Calculated properties

[PBEsol+DMFT] Ga3 Ni12 Os1 in P4/mmm, #123: electronic heat capacity coefficient = 53.90 mJ/(mol K²)
[PBEsol+DMFT] Fe9 Hf2 Sc1 in R-3m, #166, -1.5% uniaxial strain along [0001]: electronic heat capacity coefficient = 162.2 mJ/(mol K²)
[PBEsol+DMFT] Mn1 Sc2 Si2 Ti1 in P-4m2, #115: electronic heat capacity coefficient = 22.176 mJ/(mol K²)
[PBEsol+DMFT] C49 TiSi2, +2% biaxial strain in the (100) plane, other dimensions held: electronic heat capacity coefficient = 1.899 mJ/(mol K²); vs measured: TiSi2 (Fddd): Sommerfeld coefficient 3.36 mJ/(mol K²) (from 1.6 to 22 K, from the heat capacity, on a single crystal)
[PBEsol+DMFT] B2 Co2 Y1 in I4/mmm, #139: electronic heat capacity coefficient = 4.110 mJ/(mol K²)
[PBEsol+DMFT] Hf2NiAsP in P63/mmc: electronic heat capacity coefficient = 1.840 mJ/(mol K²)
[PBEsol+DMFT] As2 La1 Mg1 Ni2 in P-3m1, #164: electronic heat capacity coefficient = 8.676 mJ/(mol K²)
[PBEsol+DMFT] (010)-oriented Co2 Mn1 surface in Cmcm, #63, 12.7 Å film: electronic heat capacity coefficient = 26.145 mJ/(mol K²)